DFT results

We ran r²SCAN shifted to the HSE06 gap + spin-orbit coupling on cubic Pb3RaCl8 (Pm-3m) and found that its n(0) is 2.02, its high-frequency relative permittivity is 4.06, its optical constant n at 589 nm is 2.09, its Abbe number Vd is 20, its direct-transition absorption onset at α = 1 × 10⁴ cm⁻¹ is 4.24 eV and its calculated absorption onset relative to the band gap is 0.53 eV.

When rhombohedral FeLa2LiO6 (R-3) is calculated with r²SCAN+U shifted to the HSE06 gap, the n(0) is 2.48, the high-frequency relative permittivity is 6.14, the optical constant n at 589 nm is 2.70, the long-wavelength birefringence is 0.024, the birefringence (λ = 589 nm) is 0.024 and the Abbe number Vd is 6.9.

When tetragonal In3ZnSr4 (P4/mmm) is calculated with r²SCAN, the V/N is 32.5 Å3/atom.

When PtSe2 on WTeS is calculated with r²SCAN+rVV10 with HSE06 band edges (remark: this method failed a lab check: barrier for holes), the valence band offset (WTeS relative to PtSe2) is -0.171 eV.

We ran r²SCAN on trigonal SnGaLa (P3m1) and found that its C11 is 129 GPa, its C12 is 36.0 GPa, its C13 is 39.6 GPa, its C33 is 77.8 GPa, its C44 is 50.1 GPa and its C14 is -17.5 GPa.

We ran r²SCAN+rVV10 on Y3Sb2Se (P-3m1) and found that its ωp is 3.65 eV, its root-mean-square Fermi velocity is 7.05 ×10⁵ m/s, its resistivity–mean free path product (ρλ) is 26.6 ×10⁻¹⁶ Ω m², its ħω_p,min is 3.04 eV, its highest plasma frequency ωp in any direction is 3.91 eV and its ρ0λ along the best axis is 23.3 ×10⁻¹⁶ Ω m².

When rhombohedral Sc4Y3CaTe8 (R-3m) is calculated with r²SCAN, the mass per unit volume is 5.66 g cm⁻³, the formation energy ΔEcp relative to the most competing phases is 66 meV atom⁻¹, the E_coh per atom is 4.47 eV atom⁻¹ and the density of states at the Fermi energy is 0.68 per eV per atom.

When promethium incorporated on the mercury sublattice in rhombohedral CdHgSeS (R3m) (in the growth that favours it most) is calculated with r²SCAN+rVV10 with HSE06 band edges, the energy of formation for net charge +1 with the electron chemical potential at the VBM is 0.76 eV and the energy of formation for net charge 0 with the electron chemical potential at the VBM is 1.45 eV.

We ran r²SCAN on LaYRu2Co2B4 (C222) (-0.75% uniaxial strain along [100]) and found that its lattice parameter a is 5.291 Å, its b-axis lattice constant is 9.805 Å, its c-axis lattice parameter is 5.341 Å, its mass per unit volume is 7.083 g cm⁻³, its mean NN distance is 2.253 Å and its distance from cobalt to the closest atom in its first coordination shell is 2.043 Å.

When trigonal RhBaO6I (P312) is calculated with r²SCAN+D3(BJ), the calculated electronic band gap is 2.09 eV.

We ran r²SCAN on monoclinic Ca2AsPO7 (Cm) and found that its n (E ∥ c) is 1.648, its refractive index for light polarized along the b axis is 1.656 and its RI for light linearly polarised in the direction θ = 79° (from z), φ = 0° (from x) is 1.685.

We ran r²SCAN on monoclinic In3Cu2La2 (C2/m) and found that its spectral width of the hyperbolic regime is 0.00 eV and its absorptive part ε2 of the interband dielectric function averaged from 800 to 2500 nm is 46.

When NiSb on InGaP2(110) is calculated with r²SCAN, the interfacial energy per unit area (γ_int) is 0.88 J/m2.

When Sr3SbN (P63/mmc) is calculated with r²SCAN+rVV10, the average QTAIM atomic volume of Sr is 21.0 Å3, the average QTAIM atomic volume of Sb is 59.8 Å3 and the average QTAIM atomic volume of N is 18.2 Å3.

When a (001) slab of monoclinic Ta3GdO9 (P2_1/m) (terminated by 2 O over Gd) is calculated with r²SCAN, the surface energy per unit area is 1.64 J/m2.

When potassium incorporated on the barium sublattice in orthorhombic SrBaGe2 (Pmc2_1) (1 in 8) is calculated with GGA-PBEsol, the substitution energy E_sub is 1.10 eV.

We ran r²SCAN on Ti2V2Al3 (Cmmm) and found that its unscreened intraband plasma energy is 3.71 eV, its minimum unscreened plasma energy over polarizations is 2.49 eV, its lowest plasmon excitation energy is 17.28 eV, its solar-weighted absorptance of an optically thick sample is 41 %, its daylight transmittance of a 10 nm film is 21 % and its spectral width of the hyperbolic regime is 0.00 eV.

When orthorhombic Pb4RaSe5 (Immm) is calculated with r²SCAN+rVV10, the energy above the convex hull is 28 meV atom⁻¹, the E_coh per atom is 3.72 eV atom⁻¹, the mass per unit volume is 7.76 g cm⁻³ and the formation energy with SOC is -0.871 eV atom⁻¹.

When trigonal W2SnO8 (P-3m1) is calculated with r²SCAN+D3(BJ), the V/N is 15.6 Å3/atom.

We ran r²SCAN on orthorhombic CoLa2Si3 (Fmmm) and found that its shortest Co–Si bond length is 2.28 Å, its shortest La–Co bond length is 3.18 Å and its shortest La–Si bond length is 3.20 Å.

When monoclinic AlLiSi2O6 (C2/c) is calculated with r²SCAN, the V/N is 9.7 Å3/atom. When AlLiSi2O6 (C2/c) is measured, the volume is 9.73 Å³/atom (293 K, diffraction).

We ran r²SCAN on Rb2Cd3(SO4)3(OH)2·2H2O (Cmc21) and found that its average Bader charge of Rb is 0.91 e, its average Bader charge of Cd is 1.43 e, its average Bader charge of H is 0.61 e, its average Bader charge of S is 4.06 e and its average Bader charge of O is -1.37 e.

When triclinic Co3Hg2O8 (P-1) is calculated with r²SCAN+U shifted to the HSE06 gap, the calculated absorption onset relative to the band gap is 0.20 eV, the direct-transition absorption onset at α = 10 × 10⁴ cm⁻¹ is 2.23 eV, the α at 589 nm (direct transitions only) is 0.00 per μm and the maximum theoretical PV efficiency for a 0.5-micrometer-thick absorber (direct absorption only) is 17.7 %.

When tetragonal In2Cu4MnMg (P4/mmm) is calculated with r²SCAN, the net spin moment is 0.51 Bohr magnetons per atom.

When orthorhombic Mo4VSc2MnNi2Li6O16 (P222) is calculated with HSE, the V/N is 9.7 Å3/atom.

We ran HSE06 + spin-orbit coupling on Al0.625Ga0.375As/In0.625Ga0.375P on GaAs(001) and found that its conduction band offset (In0.625Ga0.375P relative to Al0.625Ga0.375As) is -0.307 eV, its valence band offset (Al0.625Ga0.375As relative to In0.625Ga0.375P) is 0.0973 eV, its calculated Eg(Al0.625Ga0.375As) is 1.95 eV and its calculated Eg(In0.625Ga0.375P) is 1.75 eV.

When LuAlO3 (Pnma) is calculated with r²SCAN, the electron polaron coupling constant α is 1.93, the binding energy of the electron polaron is 155 meV, the hole Fröhlich coupling constant is 4.66, the E_bind of the hole polaron is 391 meV and the averaged LO-phonon energy ELO is 78 meV.

When a vacancy on the silicon sublattice in hexagonal BaSi4O9 (P-6c2) (site 6k at 0.45 0.03 0.25) is calculated with r²SCAN with HSE06 band edges, the unpaired-spin count for q = +2 is 0.00, the unpaired-spin count for q = +1 is 1, the unpaired-spin count for q = 0 is 2, the unpaired-spin count for q = -1 is 1, the unpaired-spin count for q = -2 is 0.00 and the unpaired-spin count for q = -4 is 0.00.

We ran r²SCAN on orthorhombic Bi3RbO4Cl2 (Amm2) and found that its effective mass of electrons is 0.56 m_e.

When tetragonal Ni2Co2PtHf (P-4m2) (4 + 4 superlattice) is calculated with GGA-PBEsol, the ΔHf is -0.45 eV atom⁻¹.

We ran r²SCAN+rVV10 on monoclinic C7H6ClN5 (P2_1/c) and found that its occupation n_3p per Cl atom is 5.0 and its occupied Cl 3p band center relative to the valence band maximum is -3.17 eV.

We ran HSE on holes in half-Heusler NiErSb (F-43m) and found that its 300 K Seebeck coefficient when doped to 1e+18 carriers per cubic centimeter is 442 uV/K, its 300 K Seebeck coefficient when doped to 1e+19 carriers per cubic centimeter is 248 uV/K, its 300 K Seebeck coefficient when doped to 1e+20 carriers per cubic centimeter is 89 uV/K and its 300 K Seebeck coefficient when doped to 1e+21 carriers per cubic centimeter is 23 uV/K.